[PBE0@PBE] InSe, 2D sheet, uniaxially strained by +0.8% along a shortest lattice vector: theoretical min. direct gap = 2.879 eV
[r2SCAN meta-GGA] Ba2CuO2Se [P4/mmm], at 300 K: lattice thermal conductivity (κl) along [100] = 4.9 W m⁻¹ K⁻¹, lattice thermal conductivity along the b axis = 4.9 W m⁻¹ K⁻¹, κL,c = 2.6 W m⁻¹ K⁻¹
[r2SCAN meta-GGA] orthorhombic La₂Ag₂Au [Amm2, #38]: interband part of Im ε(ω) at a photon energy of 3 eV = 7.1, interband part of Im ε(ω) at a photon energy of 5 eV = 6.6
[PBEsol+DMFT] tetragonal YFe₂GeP [I4mm, #107], -2.4% strain applied along the [110] axis: max. long-lived d moment (PM state) = 0.239 Bohr magnetons, max. d-shell μ_inst = 1.691 Bohr magnetons, mass enhancement m*/m = 1.317
[r2SCAN meta-GGA] orthorhombic BaSc₂S₄ [Pnma, #62]: elastic constant C11 = 123 GPa, elastic constant C12 = 37.0 GPa, elastic constant C13 = 48.1 GPa, elastic constant C22 = 131 GPa, elastic constant C23 = 52.0 GPa, elastic constant C33 = 124 GPa
[r2SCAN meta-GGA] cubic TiMnCoSi [F-43m, #216]: εs = 53
[r2SCAN meta-GGA] trigonal LiMnPuO₆ [P-31c, #163]: ΔEf = -2.2 eV per atom
[r2SCAN meta-GGA] orthorhombic Er₃SbTe₂ [Immm, #71]: crystal density = 8.54 g/cm³, decomposition energy (negative if stable) = 7 meV per atom, electronic DOS g(EF) = 0.45 per eV per atom
[r2SCAN+rVV10] tetragonal Na₂LiPSe₄ [I-4, #82]: ab-plane hole mass = 1.5 m0, mh* (∥ c) = 0.74 m0
[r2SCAN meta-GGA] tetragonal La₄YN₅ [I4, #79]: electric field gradient Vzz at La = -5.29 ×10²¹ V/m², asymmetry parameter of the electric field gradient at La = 0.69, La quadrupolar coupling magnitude = 26.3 MHz, highest zero-field quadrupole resonance frequency of the La nuclei = 5.36 MHz, electric field gradient Vzz at Y = 6.20 ×10²¹ V/m², asymmetry parameter of the electric field gradient at Y = 0.00
[r2SCAN meta-GGA] monoclinic Ti₆RhPt₅ [C2/m, #12]: mean Bader basin volume V_Bader of Ti = 9.8 Å3, mean Bader basin volume V_Bader of Rh = 18.9 Å3, mean Bader basin volume V_Bader of Pt = 21.1 Å3
[r2SCAN meta-GGA] orthorhombic V₆Mo₅Rh [Immm, #71]: B0 = 241 GPa
[r2SCAN meta-GGA] pyrite-type MgTe2 [Pa-3], (210) surface: specific surface energy = 0.4 J m-2
[r2SCAN meta-GGA] HfIn2 [Pnma]: Hf 5d PDOS at EF (states/eV/Hf atom) = 0.61, In 5s PDOS at EF (states/eV/In atom) = 0.024, In 5p PDOS at EF (states/eV/In atom) = 0.12
[r2SCAN meta-GGA] rhombohedral La₃P₂ [R-3m, #166]: DOS near EF (about ±0.4 eV) = 0.866 states/eV per atom
[HSE06 with spin-orbit coupling] Sr2CdGe2OS6 [P-421m], on the r2SCAN structure: theoretical E_gap = 3.6 eV [expt.: band gap 3.13 eV (powder, 295 K, diffuse reflectance)]